Task: estimate the r2SCAN+rVV10 result for AuOsBr6 in C2/m.
Answer: average Bader volume of Au 22.0 Å3, average Bader volume of Os 15.4 Å3 and average Bader volume of Br 31.8 Å3

Task: estimate the DFT (r2SCAN) result for the La3Pd4Zn4 (001) surface in No. 71 (terminated by Pd over 2 Zn).
Answer: displacement of surface palladium atoms away from the middle of the slab -0.32 Å

Q: What does hybrid DFT (HSE06) give for Rh2CuTi3 in No. 65 (constrained to the Rh2CuAl3 lattice)?
A: The electronic DOS in a window of about ±0.2 eV centered on the Fermi energy is 0.453 states/eV per atom.

Task: estimate the r2SCAN+rVV10 result for hexagonal Dy(0001) grown on tetragonal HfSiO4(100).
Answer: shortest nearest-neighbour distance across the interface 2.33 Å and potential step due to the interface dipole -0.15 eV

Task: estimate the hybrid DFT (HSE06) result for LiGaBr4 (lithium tetrabromogallate) in No. 14.
Answer: calculated E_g (direct) 4.72 eV, calculated electronic band gap E_g with SOC included 4.55 eV and calculated direct band gap with SOC 4.55 eV

Task: estimate the PET-OMat-S (machine-learned potential) result for TlNiO3 in Pnma.
Answer: volume 11.3 Å³/atom
Experiment gives TlNiO3 (P21/c) a volume of 10.66 Å³/atom (diffraction).

Q: What does DFT (r2SCAN) give for the (001) surface of BaSrAg2 in Amm2 (ending in Sr over Ag)?
A: The vacuum work function is 2.37 eV.

Task: estimate the DFT (PBEsol) result for a neutral Se vacancy (V_{Se}) (next to 2 Mo and 1 Ti) in TiMo2NbSe8 in No. 25 (24-atom supercell).
Answer: electronic DOS in a window of about ±0.4 eV centered on the Fermi energy 0.509 states/eV per atom

Q: What does DFT (r2SCAN) give for HfTiZnC in No. 160?
A: The single-crystal elastic constant C11 is 291 GPa, the single-crystal elastic constant C12 is 77.5 GPa, the single-crystal elastic constant C13 is 62.2 GPa, the single-crystal elastic constant C33 is 197 GPa, the single-crystal elastic constant C44 is 48.4 GPa and the single-crystal elastic constant C14 is 50.3 GPa.

Task: estimate the hybrid DFT (HSE06) result for Al incorporated on the Ga sublattice complexed with an O vacancy (Al_{Ga}–V_{O}) in monoclinic gallia.
Answer: spin magnetic moment in the 0 charge state 0 Bohr magnetons

Q: What does DFT (r2SCAN) give for CdSnAsSb in No. 9 (+2% axial strain in the [001] direction)?
A: The E_strained − E_unstrained is 2.306 meV/atom and the uniaxial stress σ (positive in tension) is 1.218 GPa.

Q: What does r2SCAN+U give for MnP3O9 in P-1?
A: The d_NN(P–O) is 1.46 Å and the d_NN(Mn–O) is 1.89 Å.